Simulation summary

Calculations on Nb2VS3 (R32) with HSE06 yield a calculated electronic band gap of 0.0 eV.
With r²SCAN, we obtain for AgAuGaSc (F$\bar{4}$3m, No. 216) a minimum Ag–Ga interatomic distance of 2.84 Å, a minimum Sc–Ag interatomic distance of 2.84 Å and a minimum Sc–Au interatomic distance of 2.84 Å.
Calculations on Pd$_{2}$SnY$_{5}$ (I4/mcm, No. 140) with r²SCAN yield an intensity reflection coefficient at 450 nm of 41 %, an intensity reflection coefficient at 550 nm of 51 %, an intensity reflection coefficient at 633 nm of 54 % and an intensity reflection coefficient at 650 nm of 54 %.
With r²SCAN, we obtain for MgPd8Cu2 (C2/m) an elastic modulus c$_{46}$ of 4.5 GPa.
With r2SCAN+U+rVV10, we obtain for Br$_{3}$CrRb (P$\bar{1}$, No. 2) a magnetic moment of 0.0 μB per atom.
Calculations on O$_{4}$Rb$_{2}$W (C2/m, No. 12) with r²SCAN yield a mean Bader atomic volume of rubidium of 26.1 Å³, a mean Bader atomic volume of tungsten of 12.2 Å³ and a mean Bader atomic volume of oxygen of 19.4 Å³.
Calculations on erbium orthophosphate (No. 141) with r²SCAN yield an incompressibility of 162 GPa. When ErPO4 (I41/amd) is measured, the bulk modulus is 168 GPa.
Calculations on CsCuZnS2 (Cmme) with r2SCAN+rVV10 yield a hull distance of 6 meV/atom, an E$_{coh}$ per atom of 3.50 eV atom⁻¹ and a mass density of 4.51 g/cm^3. Experimentally, CsCuZnS2 (tetragonal, I4/mmm) has a density of 4.78 g/cm³ (X-ray density).
With HSE06, we obtain for Ru2Si (Pnma) an electronic density of states near the Fermi level (within about 0.4 eV) of 0.532 states/eV per atom.
Calculations on rhombohedral AlF$_{3}$(11$\bar{2}$0) with a cubic BaNbO$_{3}$(110) overlayer with r2SCAN+rVV10 (remark: this method failed a lab check: work of separation) yield a work of separation of 1.74 J/m^2.
With r²SCAN, we obtain for CuAuGa2Se4 (I-42m) a G of 21.1 GPa, a modulus of elasticity in tension of 57.1 GPa, a Poisson's ratio (μ) of 0.36, a mass density of 6.42 g/cm^3, a bulk modulus (K) of 66.4 GPa and a universal anisotropic index of 0.29.
Calculations on CHf$_{3}$N$_{3}$Ti (P4mm, No. 99) with PBEsol yield an electronic density of states near the Fermi level (within about 0.2 eV) of 0.316 states/eV per atom, an isotropic shear modulus μ (Hill approximation) of 182.1 GPa, an isotropic Young's modulus in the Voigt–Reuss–Hill (VRH) scheme of 445.6 GPa, a C11 of 503.7 GPa, a C12 of 198.3 GPa and a C13 of 108.6 GPa.
Calculations on Cu$_{2}$HgS$_{2}$SiTe$_{2}$ (C2, No. 5) (at T = 300 K) with r²SCAN yield a cubic force at classical thermal amplitudes (% of harmonic) of 23, a four-phonon percentage of the total scattering rate of heat-carrying phonons of 27 and a 100 × κ$_{C}$/(κ$_{P}$ + κ$_{C}$) of 6.
With r2SCAN+rVV10 shifted to the HSE06 gap, we obtain for C$_{15}$H$_{17}$CuN$_{5}$O (P2$_{1}$, No. 4) a n(589 nm) at 14° from c of 1.78, a refractive index for 589 nm light polarised parallel to the b-axis of 1.99 and a principal refractive index at 589 nm (29° from a) of 2.13.
With r2SCAN+U, we obtain for CaCrLaO$_{6}$V (Pc, No. 7) a B/G of 1.96, a v$_{l}$ of 7.59 km/s, a shear sound velocity of 4.18 km/s, an average sound velocity of 4.66 km/s, a T$_{D}$ of 618 K and a κ$_{ph}$,min of 1.8 W m⁻¹ K⁻¹.
With r2SCAN with HSE06 band edges, we obtain for LuB$_{2}$ on 4H-SiC(0001) (remark: this method failed its lab check) a φ$_{Bn}$ of 1.28 eV and a φ$_{Bp}$ of 1.86 eV.
Calculations on AsGe$_{2}$P$_{3}$Zn$_{2}$ (C2, No. 5) with r2SCAN shifted to the HSE06 gap yield a calculated offset of the absorption onset above the band gap of 0.27 eV, a direct-transition absorption onset at α = 10 × 10⁴ cm⁻¹ of 2.62 eV, a direct optical absorption coefficient α at λ = 589 nm of 1.4 per μm and an ideal solar cell efficiency for a 0.5 μm thick absorber with direct absorption only of 18.3 %.
Calculations on Al7As4Sb3 (R3) (+2.4% uniaxial strain along [0001]) with rVV10 yield a directionally averaged hole effective mass (harmonic mean) of 0.171 m0, a strain-induced change in total energy of 4.874 meV/atom and a σ$_{uniaxial}$ (tensile > 0) of 2.448 GPa.
With HSE06, we obtain for GaIn$_{2}$N$_{4}$Sc (Cm, No. 8) (+2% isotropic strain within the (100) plane) a lowest optical phonon frequency at Γ (imaginary shown as negative) of 36.43 cm-1.
Calculations on K2NaZn2H5C4O14 (P21/c) with r2SCAN+rVV10 yield a mean Bader atomic volume of potassium of 18.7 Å³, a mean Bader atomic volume of sodium of 8.1 Å³, a mean Bader atomic volume of zinc of 9.7 Å³, a mean Bader atomic volume of hydrogen of 1.4 Å³, a mean Bader atomic volume of carbon of 3.0 Å³ and a mean Bader atomic volume of oxygen of 14.7 Å³.
Calculations on Fe$_{6}$GaTi (P4/mmm, No. 123) with r²SCAN yield a Ga 4p orbital occupancy per atom of 2.8 and an occupied Ga 4p band centre relative to E$_{F}$ of -4.13 eV.
With r²SCAN, we obtain for Be$_{7}$Rh$_{5}$ (Immm, No. 71) a DOS at the Fermi level of 0.22 per eV per atom.
With PBEsol, we obtain for wurtzite HgS (P6$_{3}$mc, No. 186) a mass density of 7.614 g/cm^3, a nearest-neighbor distance averaged over all atoms of 2.542 Å, an a-axis lattice constant of 4.158 Å, a cell length c of 6.778 Å and a S-site bond length averaged over the 4 nearest neighbours of 2.545 Å. Measurements on HgS (cinnabar, P3121) find a density of 8.187 g/cm³ (298 K, X-ray density).
Calculations on CGd$_{2}$O$_{7}$Si (P$\bar{1}$, No. 2) with r²SCAN yield a hull distance of 0.0 meV/atom, an E$_{coh}$ per atom of 6.72 eV atom⁻¹ and a mass density of 5.98 g/cm^3.
With r²SCAN, we obtain for CoNb$_{3}$Se$_{6}$ (P6$_{3}$22, No. 182) an E$_{f}$ of -0.9 eV atom⁻¹.
With PBE0, we obtain for a defect pair of a Si dopant on a La site and a missing La atom in hexagonal La$_{2}$O$_{3}$ (P$\bar{3}$m1, No. 164) (remark: the host may rearrange around Si_La–v_La(+1); Si_La–v_La can rearrange into a lower defect) a trap level E$_{t}$ − E$_{v}$ (+/2-) of 1.74 eV.
Calculations on Au$_{3}$Ba$_{2}$Bi$_{4}$In (P$\bar{4}$m2, No. 115) with r2SCAN+rVV10 yield a calculated band gap with SOC of 0.00 eV.
With r2SCAN+rVV10, we obtain for Pd$_{2}$Te$_{2}$Y$_{5}$ (Cmce, No. 64) a DOS at the Fermi level of 0.84 per eV per atom.
Calculations on C$_{3}$Ca$_{3}$Cl$_{2}$ (Cmcm, No. 63) with HSE06 yield a calculated electronic band gap of 2.0 eV.
Calculations on ScTe (P6$_{3}$/mmc, No. 194) (at T = 600 K) with r²SCAN yield a cubic force at classical thermal amplitudes (% of harmonic) of 29, a four-phonon percentage of the total scattering rate of heat-carrying phonons of 13 and a 100 × κ$_{C}$/(κ$_{P}$ + κ$_{C}$) of 13.
Calculations on LaSc4Cu5 (P4/mmm) with r²SCAN yield a minimum Sc–Cu interatomic distance of 2.73 Å and a minimum La–Cu interatomic distance of 3.18 Å.
With HSE06+SOC, we obtain for electrons in Ag3VS4 (Pmn21) a thermopower S with 1e+18 carriers/cm³ at 300 K of -702 μV K⁻¹, a thermopower S with 1e+19 carriers/cm³ at 300 K of -503 μV K⁻¹, a thermopower S with 1e+20 carriers/cm³ at 300 K of -307 μV K⁻¹ and a thermopower S with 1e+21 carriers/cm³ at 300 K of -119 μV K⁻¹.